First-principles data

When Ba2TiSnSe6 in Fm-3m is calculated with r2SCAN, the lowest zone-center optical phonon frequency (negative if imaginary) is -91.00 cm^-1. We ran PET-MAD-S 1.6 (machine-learned potential) on BaSrAl2F10 in C2 and found that its G_VRH is 25.27 GPa, its VRH-averaged elastic modulus E is 53.85 GPa, its Poisson's ratio (Hill) is 0.066, its longitudinal wave velocity of the polycrystalline aggregate is 3.792 km s⁻¹, its polycrystalline shear wave velocity is 2.586 km s⁻¹ and its Debye temperature from elastic wave velocities is 342.4 K. We ran PET-OMat-S (machine-learned potential) on ScGa5B2N8 in P3m1 and found that its lowest zone-center optical phonon frequency (negative if imaginary) is -143.1 cm^-1. When C12H20CuN12Na2O18 in P-1 is calculated with r2SCAN+rVV10 shifted to the HSE06 gap, the long-wavelength index of refraction is 1.63, the optical dielectric constant is 2.67, the real part of the complex refractive index at 589 nm is 1.65, the double refraction at long wavelengths is 0.283, the birefringence at 589 nm is 0.298 and the Abbe coefficient is 50. We ran r2SCAN on MgAgSb in F-43m and found that its magnetization M is 0.0 μ_B/atom. When Hf3Os2Au2 in P4/mmm is calculated with r2SCAN (remark: the magnetic order is undecided), the largest atom-resolved magnetic moment is 0.16 μ_B, the volume magnetization μ0M is 0.01 T and the min(E_non-FM) − EFM is -1 meV per magnetic atom. When Cs3CaH5 in Immm is calculated with PBEsol ΔSCF, scaled to measurement, the estimated position of the lowest-energy 4f–5d absorption of trivalent cerium is 2.28 eV. When RaCuTe2O7 in Ama2 is calculated with r2SCAN+U, the mean atomic volume is 15 A^3/atom. When the cubic K2Te (111)/trigonal Ba5Nb4O15 (0001) heterojunction is calculated with r2SCAN+rVV10 with HSE06 band edges, the Ev(K2Te) - Ev(Ba5Nb4O15) is 2.74 eV and the Ec(K2Te) - Ec(Ba5Nb4O15) is 1.43 eV. When glassy SbTe (atomic ratio Sb:Te = 31:69) is calculated with r2SCAN+rVV10 (remark: a learned potential made the glass), the density ρ is 5.86 g/cm^3. We ran r2SCAN+rVV10 on NaTlBaCl6 in P312 and found that its formation enthalpy is -1.9 eV per atom. We ran r2SCAN+U on V2MoSiO6 in P1 (at 300 K) and found that its median mean free path (MFP) of heat-conducting phonons is 58 nm, its thermal-conductivity-weighted median phonon group velocity is 4.6 km s⁻¹ and its median τ of heat-carrying phonons is 12 ps. We ran r2SCAN+rVV10 on 4H-SnS2 in P63mc (at 600 K) and found that its 50% thermal conductivity accumulation frequency is 57 cm^-1 and its 90% thermal conductivity accumulation frequency is 134 cm^-1. When Zn4SSe3 in P3m1 (at 6 GPa) is calculated with PBEsol, the mean atomic volume is 20 A^3/atom. We ran r2SCAN on Ca2LaSnO in P4/mmm and found that its formation enthalpy is -1.7 eV per atom. We ran HSE06 on a lithium-site vacancy (VLi) in LiCaYBr6 in P-31c (remark: further charges may be stable) and found that its trap level Et − Ev (+/0) is 0.59 eV, its trap depth Ec − Et (+/0) is 4.63 eV, its trap level Et − Ev (0/-) is 0.62 eV and its trap depth Ec − Et (0/-) is 4.60 eV. When glassy Ge22.2Ba16.7O61.1 is calculated with r2SCAN+rVV10 (remark: a learned potential made the glass), the density ρ is 4.873 g/cm^3, the Young's modulus is 49.827 GPa, the mean cation coordination number is 5.591, the mean nearest-neighbour bond distance is 2.364 angstrom and the formation energy per atom (E_form) is -2.365 eV per atom. When Mg3CuZn2 in Cmcm is calculated with r2SCAN, the reflectivity at 450 nm is 83 %, the reflectivity at 550 nm is 80 %, the reflectivity at 633 nm is 81 % and the reflectivity at 650 nm is 82 %. When Sc4Au2TlCd in P4/mmm (superlattice with a 1 + 1 repeat) is calculated with HSE06, the mean atomic volume is 21 A^3/atom. We ran r2SCAN on breyite (CaSiO3) in P-1 and found that its modulus of elasticity in shear is 43 GPa and its Young's modulus is 110 GPa. When the (10-12) surface of dhcp Pr in P63/mmc is calculated with r2SCAN, the surface energy σ is 0.8 J m-2. We ran r2SCAN on a neutral Pd vacancy in B2 PdBe in Pm-3m (Pd-rich) and found that its E_form is 2.0 eV. When negative charge carriers (e⁻) in ZnSeO4 in Cmcm is calculated with HSE06 + spin-orbit coupling, the (S²σ/τ)_max at T = 300 K is 2.6 ×10¹⁰ W/(m K² s), the (S²σ/τ)_max at T = 600 K is 7.3 ×10¹⁰ W/(m K² s) and the (S²σ/τ)_max at T = 900 K is 13 ×10¹⁰ W/(m K² s). We ran r2SCAN+U on CaMo2O4 in Pmmn (at 300 K) and found that its cubic anharmonic force as a percentage of the harmonic force at classical thermal displacements is 16, its percentage contribution of four-phonon processes to the scattering of heat-carrying phonons is 8 and its percent of lattice heat conduction due to interband phonon tunneling is 4.